Computed values

## ordered Sc0.5Al0.5N (P3m1, trigonal), ε_biax = +0.8% in the (0001) plane
SevenNet-l3i5 (machine-learned potential) results
remark: without LO-TO splitting
top optical phonon: 689 cm-1

## ordered AlP0.5As0.5 (R3m, rhombohedral)
PET-OMAD-S (machine-learned potential) results
remark: without LO-TO splitting
top optical phonon: 437 cm-1

## rutile GeO2 (P42/mnm, tetragonal)
DFT-PBE results
remark: without LO-TO splitting
top optical phonon: 787 cm-1
lab value: highest zone-centre phonon = 870 cm⁻¹ (rutile, B2g Raman)

## delafossite AgScO2 (R-3m)
DFT-r2SCAN results
remark: without LO-TO splitting
top optical phonon: 638 cm-1

## CdZn2SSe2 (I-4m2, tetragonal)
PET-OMat-S (machine-learned potential) results
remark: without LO-TO splitting
top optical phonon: 270 cm-1

## β-Sn (I41/amd, tetragonal)
DFT-PBEsol results
remark: without LO-TO splitting
top optical phonon: 133 cm-1
lab value: highest zone-centre phonon = 132.5 cm⁻¹ (β-Sn, Γ5 mode, neutron scattering)

## Pd2CuAu (P3m1)
DFT-PBEsol results
remark: without LO-TO splitting
top optical phonon: 238 cm-1

## half-Heusler ScNiSb, ε_biax = +0.5% in the (111) plane
DFT-PBEsol results
remark: without LO-TO splitting
top optical phonon: 246 cm-1

## TiNbC (P3m1, trigonal)
DFT-PBEsol results
remark: without LO-TO splitting
top optical phonon: 633 cm-1

## TlSbTe2 (R-3m, rhombohedral)
PET-OMAD-S (machine-learned potential) results
remark: without LO-TO splitting
top optical phonon: 136 cm-1

## Ac3AlS6 (Cmc21, orthorhombic)
DFT-r2SCAN results
remark: without LO-TO splitting
top optical phonon: 435 cm-1

## 2H-WSe2 (P63/mmc)
DFT (LDA) results
remark: without LO-TO splitting
top optical phonon: 311 cm-1
lab value: highest zone-centre phonon = 310 cm⁻¹ (resonant Raman scattering)

## Si2P2O (Cmc21, orthorhombic)
DFT-PBEsol results
remark: without LO-TO splitting
top optical phonon: 879 cm-1

## KBiTi2O6 (R3)
DFT-HSE06 results
remark: without LO-TO splitting
top optical phonon: 766 cm-1

## NiCuAl (P3m1, trigonal)
DFT-PBEsol results
remark: without LO-TO splitting
top optical phonon: 346 cm-1

## fluorite-type NbH2, +1.2% strain applied along the [001] axis
DFT-PBEsol results
remark: without LO-TO splitting
top optical phonon: 1294 cm-1